Computed values

LDA run on Ca2N in R-3m, under an applied pressure of 1 GPa finished: average volume per atom = 21.6 Å³/atom [lab value: Ca2N (R-3m) at ambient pressure: volume 24.02 Å³/atom (298 K, diffraction)]
HSE06 run on N3RbTi2 in P-3m1 finished: theoretical minimum direct band gap = 2.42 eV
r²SCANh run on Ca2NbO6Y in P21 finished: E_form = -3.40 eV/atom
r2SCAN run on BBaN2Na in Aem2 finished: E_form = -1.02 eV/atom
r2SCAN run on Ca3La3Sb4 in Amm2 finished: average volume per atom = 32.4 Å³/atom
PBE run on BeHoIr2Si in I4mm finished: mass density = 12.41 g/cm^3, decomposition energy (negative if stable) = -22 meV atom⁻¹, Fermi-level density of states = 0.43 per eV per atom
PET-MAD-S 1.6+D3(BJ) (machine-learned potential) run on I8MgPb3 in P2/m, 2D slab, 2 layers thick finished: cleaving energy = 0.18 J/m2
r2SCAN run on CaAuBi in P63/mmc finished: mass density = 9.03 g/cm^3, decomposition energy (negative if stable) = 91 meV atom⁻¹, cohesive energy per atom = 3.32 eV/atom, Fermi-level density of states = 0.06 per eV per atom
r2SCAN run on CNa2O3 in C2/c finished: mass density = 2.61 g/cm^3, decomposition energy (negative if stable) = -235 meV atom⁻¹, cohesive energy per atom = 4.92 eV/atom [lab value: CNa2O3 (C2/m): density 2.532 g/cm³ (at STP), cohesive energy 2809.5 kJ/mol (enthalpy of atomisation at 298 K)]
LDA run on GaRh3Y in Pm-3m finished: E_form = -0.13 eV/atom
r²SCAN+U run on Fe3O8Si2 in C2/m finished: largest atomic magnetic moment = 3.99 μB, saturation magnetization = 0.00 T, energy change from FM to the most stable non-FM ordering = -10 meV per magnetic atom
r2SCAN run on MgF2 in I4/m finished: high-frequency relative permittivity = 1.75, lowest optical phonon frequency at Γ = 119 1/cm, ω_max(Γ) with LO–TO splitting = 602 1/cm [lab value: MgF2 (rutile, P42/mnm): electronic permittivity 1.9]
r2SCAN run on Hg2Mg2S3Se in R3m, (11-20) facet, 6.3 Å slab finished: mean distance to the closest neighbouring atom = 2.436 Å, geometric slab thickness excluding atomic radii = 4.519 Å, shortest nearest-neighbor distance = 2.383 Å
r²SCAN+rVV10 run on Cl3OW in P42/mnm finished: net magnetization = 0.00 μB per atom
r2SCAN run on HfO2: monoclinic HfO2 with 3 H added, in charge state +1, structure ceb33f finished: energy relative to the initial configuration = -0.83 eV
r2SCAN run on LiAuAs2I8 in P-1 finished: theoretical band gap Eg = 1.66 eV
Stillinger-Weber (force field) run on Cd2SSe in P3m1, biaxial ε∥ = -1%, (0001) plane finished: average volume per atom = 25.8 Å³/atom
r2SCAN run on CrLi4N4Ni in P2/c finished: largest atomic magnetic moment = 1.19 μB, saturation magnetization = 0.00 T, energy change from FM to the most stable non-FM ordering = -8 meV per magnetic atom
r2SCAN run on BaOs2Pa in Fm-3m finished: E_form = 0.63 eV/atom
r2SCAN run on CN2TiV2 in P-6m2 (remark: doubtful) finished: average volume per atom = 9.2 Å³/atom
r2SCAN run on SrPtSn in Pnma finished: mass density = 9.11 g/cm^3, decomposition energy (negative if stable) = -36 meV atom⁻¹, cohesive energy per atom = 4.51 eV/atom, Fermi-level density of states = 0.39 per eV per atom
r²SCAN+rVV10 run on CsCuSe3Zn2 in Ama2 finished: mass density = 5.52 g/cm^3, cohesive energy per atom = 3.16 eV/atom
PBE0@PBE run on γ-Si3N4 in Fd-3m finished: theoretical Eg (direct) = 5.450 eV [lab value: band gap 4.85 eV (powder, soft X-ray emission and absorption)]
r²SCAN+U run on FeMnO6Sr2 in Fm-3m, point defect V_O^0, in the oxygen-rich limit finished: formation energy E_f = 0.34 eV
r²SCAN+U run on KMn6O12 in P-1 (remark: the magnetic order is undecided) finished: largest atomic magnetic moment = 3.33 μB, saturation magnetization = 0.53 T, energy change from FM to the most stable non-FM ordering = 0.0 meV per magnetic atom
r2SCAN run on ScMgSi in Pnma finished: bulk modulus K = 80 GPa
PBEsol run on SnSe, sheet (remark: doubtful: the k-points may have missed a band edge, or a crossing of bands) finished: electron affinity = 3.48 eV
GFN1-xTB (tight binding) run on InAlP2 in P-4m2, -3.6% uniaxial strain along [100] finished: strain energy = 8.455 meV atom⁻¹, σ_uniaxial (tensile > 0) = -3.220 GPa
r²SCAN, of the electrons alone run on Rb2Se3Ti in Cmcm finished: refractive index n = 2.338, birefringence = 0.823
r2SCAN run on LuBeC in P42/mmc finished: average volume per atom = 13.3 Å³/atom
r²SCAN+rVV10 run on RbYTeS in P-3m1 finished: mass density = 4.40 g/cm^3, decomposition energy (negative if stable) = 44 meV atom⁻¹, cohesive energy per atom = 4.57 eV/atom
PBEsol run on rock-salt BaO in Fm-3m finished: VRH Poisson's ratio = 0.293, vL (polycrystal) = 4.572 km/s, aggregate shear-wave velocity VS = 2.476 km/s, Debye characteristic temperature from elastic data = 299.7 K [lab value: Poisson's ratio 0.282 (rock salt, 280 K, adiabatic, Hill average of single-crystal constants, ultrasonic pulse), longitudinal speed of sound 4.528 km/s (rock salt, 296 K, adiabatic, Hill average of single-crystal constants, ultrasonic pulse), transverse speed of sound 2.436 km/s (rock salt, single crystal, 298 K, Hill average from single-crystal constants, ultrasonic pulse), Debye temperature 370 K (rock salt, calorimetric, from very high temperature heat capacity)]